compound; space group; case; method; remark; result; observed
TiN(001)/ZrO2(001) (baddeleyite structure); -; -; r2SCAN+rVV10; this method failed a lab check: a work of adhesion's change between two substrates; "work of separation W_sep 1.06 J/m2; work of adhesion Wad (at most 2γ_metal) 1.06 J/m2; contact angle 114 °"; -
CdCo2P2; I4/mmm; +1.5% biaxial strain in the (100) plane; DFT (PBEsol); without LO-TO splitting; highest Γ-point phonon frequency 457 cm^-1; -
Ca2Hf2Ni11Pd; I4/mmm; -; DFT (r2SCAN); -; formation enthalpy -0.16 eV atom⁻¹; -
Rb2AgNbS4; Fddd; N on S's site, in the growth that favours it most; r2SCAN+rVV10 with HSE06 band edges; further charges may be stable; defect formation energy E^f for a mid-gap Fermi level 3.08 eV; -
triclinic Re2O4Cl5; P-1; -; r2SCAN+rVV10; -; "average Re Bader charge 2.56 e; average O Bader charge -0.77 e; average Cl Bader charge -0.41 e"; -
tetragonal Pt3Sc2Sr; P4/mmm; -; DFT (r2SCAN); -; "average Sr Bader charge 1.31 e; average Sc Bader charge 1.68 e; average Pt Bader charge -1.56 e"; -
orthorhombic Si2CAs4; Aea2; -; DFT-LDA; doubtful: it includes the strain energy of another functional's geometry; formation enthalpy 0.59 eV atom⁻¹; -
tetragonal InAgGeS4; I-4; -; r2SCAN and r2SCAN+rVV10; signs depend on the cell's orientation; "Pockels coefficient r41 4.80 pm/V; Pockels coefficient r63 3.14 pm/V; Pockels coefficient r51 -1.96 pm/V; Pockels coefficient r13 -1.79 pm/V"; -
Sr2MgAs2; Cmc21; Fe on Mg's site; r2SCAN+rVV10 with HSE06 band edges; -; "transition level ε(+1/0) measured from the VBM 0.60 eV; transition level ε(+1/0) measured down from the CBM 1.25 eV; transition level ε(0/-1) measured from the VBM 1.44 eV; transition level ε(0/-1) measured down from the CBM 0.41 eV"; -
triclinic C12H18N4NiO3; P-1; -; r2SCAN+rVV10 shifted to the HSE06 gap; -; "n(0) 1.79; electronic contribution to the dielectric constant 3.21; RI at 589 nm 1.85; long-wavelength refractive-index anisotropy 0.396; birefringence at 589 nm 0.495; Abbe number (νd) 14"; -
monoclinic SnBaS2; P2_1/c; -; RPBE; it relaxed far from the starting structure; volume 32.8 A^3/atom; volume 28.57 Å³/atom (diffraction)
cubic BP(110) contacted by tetragonal HfSiS(001); -; -; r2SCAN+rVV10 with HSE06 band edges; this method failed a lab check: a barrier's change between two metals on one substrate; "Schottky barrier Φn 0.987 eV; Schottky barrier Φp 0.963 eV"; -
hexagonal Co3SrSi2; P6/mmm; -; DFT (r2SCAN); -; "ε′(633 nm) -2.5; absorptive part ε2 of the complex permittivity for 633 nm light 13"; -
CuZn(110)/HfSiO4(100) (zircon type); -; -; r2SCAN+rVV10; this method failed a lab check: a work of adhesion's change between two substrates; "work of separation W_sep 0.83 J/m2; work of adhesion Wad (at most 2γ_metal) 0.83 J/m2; contact angle 119 °"; -
orthorhombic ZrInCuTeSe2; Cmcm; -; r2SCAN+rVV10; elastically unstable; "elastic constant C11 92.8 GPa; elastic constant C12 18.1 GPa; elastic constant C13 13.0 GPa; elastic constant C22 36.0 GPa; elastic constant C23 16.2 GPa; elastic constant C33 102 GPa"; -
Cs2PdI2Br4; I4/mmm; -; HSE06 + spin-orbit coupling; -; "S_undoped(600 K) -710 μV/K; S_undoped(900 K) -529 μV/K"; -